{"compound": "chalcopyrite copper gallium diselenide", "method": "DFT (r2SCAN)", "lattice parameter along the a axis [Å]": 5.611, "unit-cell parameter c [Å]": 11.10, "density [g/cm³]": 5.534, "mean nearest-neighbour distance [Å]": 2.415, "average bond length from Ga to its 4 closest atoms [Å]": 2.433, "lab value": "a = 5.614, c = 11.022 Å (chalcopyrite, X-ray diffraction), density 5.56 g/cm³ (chalcopyrite)"}
{"compound": "Mn3VO8", "space_group": "Cmc21", "method": "r2SCAN+U", "shear modulus of elasticity [GPa]": 79.7, "Young modulus [GPa]": 204, "lateral contraction ratio ν": 0.28, "density [g/cm³]": 4.65, "bulk modulus [GPa]": 151, "universal elastic anisotropy (AU)": 0.26}
{"compound": "BaLaZnRuO6", "space_group": "P1", "method": "DFT (r2SCAN)", "VB1–VB2 splitting in the spin channel of the VBM [eV]": 0.01}
{"compound": "C6H10GdN3O11P2", "space_group": "C2/c", "method": "hybrid DFT (HSE06)", "computed E_gap [eV]": 4.92}
{"compound": "ReRuOsB6", "space_group": "Pmn21", "method": "DFT (r2SCAN)", "magnetization M [μ_B/atom]": 0.00}
{"compound": "X2-Y2SiO5", "space_group": "C2/c", "system": "-1% biaxial strain in the (001) plane", "method": "DFT (r2SCAN)", "lattice parameter along the a axis [Å]": 14.30, "lattice constant b [Å]": 6.674, "unit-cell parameter c [Å]": 10.45, "density [g/cm³]": 4.488, "mean nearest-neighbour distance [Å]": 1.841, "minimum first-shell distance around Y [Å]": 2.200, "lab value": "Y2SiO5 (C2/c): a = 14.406, b = 6.728, c = 10.421 Å (diffraction, on the paper's own axes); unstrained Y2SiO5 (C2/c): density 4.54 g/cm³"}
{"compound": "LaRuRhB2", "space_group": "F222", "method": "DFT (r2SCAN)", "main component Vzz of the EFG tensor at Ru [×10²¹ V/m²]": 11.9, "EFG asymmetry parameter η at the Ru site": 0.08, "magnitude of the Ru quadrupole coupling constant [MHz]": 132, "max. NQR freq. (Ru) [MHz]": 39.6, "main component Vzz of the EFG tensor at Rh [×10²¹ V/m²]": 11.5, "EFG asymmetry parameter η at the Rh site": 0.24}
{"compound": "PbLa3Te4", "space_group": "Cmmm", "method": "PET-MAD-S 1.6 (machine-learned potential)", "min. optical phonon freq. at Γ (imag. as negative) [cm-1]": -56.90}